Simulation summary

| Crystal | Symmetry | Method | Result | experimental value |
|---|---|---|---|---|
| La2GaGe | Amm2 | DFT-r2SCAN | saturation magnetic polarisation J_s 0.11 T; spin polarisation at the Fermi level 49 % | - |
| tetragonal MgFePd6 intermetallic | P4/mmm | DFT-r2SCAN | saturation magnetic polarisation J_s 0.46 T; spin polarisation at the Fermi level -37 % | - |
| monoclinic calcium plutonium ruthenium oxide (Ca2PuRuO6) | P21/c | r2SCAN+U | saturation magnetic polarisation J_s 0.18 T | - |
| trigonal Ta2WSe2S4 | P3m1 | r2SCAN+rVV10 | saturation magnetic polarisation J_s 0.081 T; spin polarisation at the Fermi level -46 % | - |
| rhombohedral lanthanum nickel oxide (LaNiO3) | R-3c | DFT-r2SCAN | saturation magnetic polarisation J_s 0.21 T; spin polarisation at the Fermi level 100 % | - |
| tetragonal Y2Ni3AuGa4 intermetallic | P-4m2 | DFT-r2SCAN | saturation magnetic polarisation J_s 0.036 T; spin polarisation at the Fermi level -2 % | - |
| tetragonal Rb5ZnO2Te | P4/mmm | r2SCAN+rVV10 | saturation magnetic polarisation J_s 0.033 T; spin polarisation at the Fermi level 10 % | - |
| NbFe9Al2 | P4/mmm | DFT-r2SCAN | saturation magnetic polarisation J_s 1.54 T; spin polarisation at the Fermi level -21 % | - |
| tetragonal WFe14Al intermetallic | P4/mmm | DFT-r2SCAN | saturation magnetic polarisation J_s 2.07 T; spin polarisation at the Fermi level -31 % | - |
| MgV5Ru6 | Immm | DFT-r2SCAN | saturation magnetic polarisation J_s 0.15 T; spin polarisation at the Fermi level 62 % | - |
| monoclinic Li2Cr(PO4)2 | Cc | r2SCAN+U | saturation magnetic polarisation J_s 0.15 T | - |
| TiV3Se8 | R-3m | r2SCAN+rVV10 | saturation magnetic polarisation J_s 0.16 T; spin polarisation at the Fermi level 56 % | - |
| trigonal cobalt rhenium oxide (CoRe2O8) | P-3m1 | r2SCAN+U+rVV10 | saturation magnetic polarisation J_s 0.21 T | saturation moment per atom = 0.1818 μB (powder, 2 K, VSM M-H curve to 9 T) |
| orthorhombic tin vanadium oxide (SnVO4) | Cmmm | r2SCAN+U | saturation magnetic polarisation J_s 0.18 T | - |
| orthorhombic VFePd4 intermetallic | Pmmm | DFT-r2SCAN | saturation magnetic polarisation J_s 0.29 T; spin polarisation at the Fermi level -42 % | - |
| monoclinic K4NpO2(SO4)2Cl | P2/c | DFT-r2SCAN | saturation magnetic polarisation J_s 0.073 T | - |
| tetragonal potassium neptunium fluoride (K3NpF8) | I4/mmm | r2SCAN+U | saturation magnetic polarisation J_s 0.11 T | - |
| monoclinic lutetium scandium cobalt silicide (LuScCoSi2) | C2/m | DFT-r2SCAN | saturation magnetic polarisation J_s 0.065 T; spin polarisation at the Fermi level 32 % | - |
| cubic francium sodium americium iodide (Fr2NaAmI6) | Fm-3m | r2SCAN+rVV10 | saturation magnetic polarisation J_s 0.15 T | - |
| monoclinic rubidium uranium selenide (Rb2U3Se8) | C2/m | r2SCAN+rVV10 | saturation magnetic polarisation J_s 0.050 T | - |
| tetragonal Fe2Pt3Zn intermetallic | P4/mmm | DFT-r2SCAN | saturation magnetic polarisation J_s 1.01 T; spin polarisation at the Fermi level -46 % | - |
| monoclinic Ti2Nb3Zn2 intermetallic | C2/m | DFT-r2SCAN | saturation magnetic polarisation J_s 0.20 T; spin polarisation at the Fermi level -5 % | - |
| trigonal potassium calcium plutonium fluoride (KCaPuF6) | P-31c | r2SCAN+U | saturation magnetic polarisation J_s 0.34 T | - |
| cubic BaSrCaFeO6 | F-43m | r2SCAN+U | saturation magnetic polarisation J_s 0.34 T; spin polarisation at the Fermi level -100 % | - |